triclinic MnTa₂S₆ (P-1) by r2SCAN+rVV10 => number of 3d electrons per manganese atom in filled states 5.3, centroid of the occupied Mn 3d PDOS (E_VBM = 0) -2.95 eV, number of 5d electrons per tantalum atom in filled states 3.6, number of 3p electrons per sulfur atom in filled states 4.5, centroid of the occupied S 3p PDOS (E_VBM = 0) -3.32 eV
tetragonal Ag₂CdI₄ (I-42m), -1.2% biaxial strain in the (100) plane by HSE06 => mean atomic volume 39.6 Å³/atom
trigonal CaZn₂P₂ (P-3m1) by rVV10 => theoretical E_gap 0.89 eV
rock-salt ZrN (Fm-3m) by r2SCAN => mean atomic volume 12.1 Å³/atom [experimental value: volume 11.99 Å³/atom (diffraction)]